Computed values

## monoclinic LiPrO2 in P2_1/c, no. 14, Mg substituting for Pr (Mg_Pr), defect formation energy minimized over growth conditions
r²SCAN with HSE06 band edges results
formation energy with Fermi level in mid gap: 0.83 eV

## Mg2UTeO8 in Cmmm
r²SCAN results
energy above hull: 40 meV/atom
cohesive energy: 5.29 eV/atom
density: 6.35 g/cm³
formation energy with spin-orbit coupling: -2.478 eV/atom

## cubic LaCu4In in F-43m, no. 216
vdW-DF-cx results
calculated gap between filled and empty levels: 0.095 eV

## PdCoO2 delafossite, uniaxial strain ε = +0.5% along [0001]
r²SCAN results
density of states within about 0.2 eV of the Fermi level: 0.125 states/eV per atom
Drude plasma energy (mean over directions): 3.739 eV
Drude plasma energy (in the basal plane): 4.575 eV
resistivity times mean free path, ρλ (mean over directions): 23.26 10⁻¹⁶ Ω m²
resistivity times mean free path, ρλ (in the basal plane): 15.54 10⁻¹⁶ Ω m²
energy relative to the unstrained cell: 0.401 meV/atom
expt.: PdCoO2 (R-3m): plasma energy 4.13 eV (in the basal plane, at 295 K, from the optical conductivity, on a single crystal); unstrained PdCoO2 (R-3m): plasma energy 4.09 eV (single crystal, in the basal plane, Drude fit to the optical conductivity)

## B2 GdCd
r²SCAN results
unscreened plasma energy of free electrons: 4.08 eV
lowest plasmon: 10.14 eV
plasmonic quality −ε1/ε2 at 633 nm: 0.23
sunlight absorbed by an opaque piece: 44 %
daylight through a 10 nm film: 32 %
mean interband ε2 from 800 to 2500 nm: 28

## monoclinic Pb3Ga2I8 in C2/m, no. 12
r²SCAN+rVV10 results
mean Bader charge (Pb): 0.99 e
mean Bader charge (Ga): 0.60 e
mean Bader charge (I): -0.52 e

## chalcopyrite AgGaS2 in I-42d, no. 122
r²SCAN+D3(BJ)-ATM results
mean electronic relative permittivity: 6.251
long-wavelength refractive index (mean over directions): 2.500
expt.: electronic permittivity 5.7 (chalcopyrite), refractive index 2.4 (chalcopyrite)

## monoclinic Ag3OsI2Br6 in C2/m, no. 12
r²SCAN+rVV10 results
nearest neighbours (Os–Br): 2.48 Å
nearest neighbours (Ag–I): 2.80 Å

## triclinic Ge2N in P-1, no. 2
r²SCAN results
net moment: 0.00 μB/atom

## rhombohedral Ba6Pd2PtAg in R3, no. 146
r²SCAN results
electrons per atom (filled shells, Ag 4d): 9.9
band centre from the Fermi level (filled shells, Ag 4d): -5.02 eV

## CuPt-ordered In0.5Ga0.5Sb
r²SCAN+rVV10 results
calculated band gap: 0.00 eV
expt.: In0.5Ga0.5Sb (alloy, F-43m): band gap 0.43 eV

## Fm-3m Pt(100) on 6H SiC(10-10)
r²SCAN+rVV10 results
remark: this method failed a lab check: work of separation
work of separation: 4.40 J/m²

## Ag3Ga3SiSe8 in P-4
r²SCAN + SOC results
undoped Seebeck coefficient (a, 900 K): -667 μV/K
undoped Seebeck coefficient (c, 900 K): -670 μV/K

## In(101) on MoN(0001) (δ-MoN structure)
r²SCAN+rVV10 results
work of separation: 1.88 J/m²
work of adhesion (at most twice the metal's surface energy): 1.03 J/m²
contact angle: 0 degrees
spacing: 1.71 Å

## Rb2MgCl2I2 in I4/mmm
GGA-PBEsol results
lowest optical phonon at the zone centre (negative if imaginary): 37.47 cm⁻¹

## (100)-oriented cubic Ni3InN surface in Pm-3m, no. 221, terminated by NiIn over Ni2N
r²SCAN results
work function: 4.40 eV

## MnRh6Ga in P4/mmm
r²SCAN results
volume: 13.7 Å³/atom

## Sr2GaOsO6 in Fm-3m
r²SCAN results
energy above hull: 5 meV/atom
cohesive energy: 5.45 eV/atom
density: 7.36 g/cm³
formation energy with spin-orbit coupling: -2.296 eV/atom

## C4H5N3O5 in P-1, -3.6% biaxial strain in the (001) plane, other dimensions held
DSH results
calculated band gap: 5.20 eV

## monoclinic Sc2GeO5 in C2/c, no. 15, mobile holes (h⁺)
r²SCAN + SOC results
Seebeck coefficient at 300 K (doping 1e+18 per cm³): 664 μV/K
Seebeck coefficient at 300 K (doping 1e+19 per cm³): 465 μV/K
Seebeck coefficient at 300 K (doping 1e+20 per cm³): 267 μV/K

## rhombohedral Li3Tl3ZnBr8 in R-3m, no. 166
r²SCAN+rVV10 results
distance to the next valence band: 0.58 eV

## InGaAlP3 in I4mm, on the lattice of InGaAlAs3
vdW-DF-cx results
calculated band gap: 0.00 eV

## tetragonal TbRhSi3 in I4mm, no. 107
HSE results
undoped Seebeck coefficient (300 K): 2 μV/K
undoped Seebeck coefficient (600 K): 3 μV/K
undoped Seebeck coefficient (900 K): 4 μV/K

## trigonal Cu8In3Sn in P3m1, no. 156
r²SCAN results
lattice constant a: 5.033 Å
lattice constant c: 8.118 Å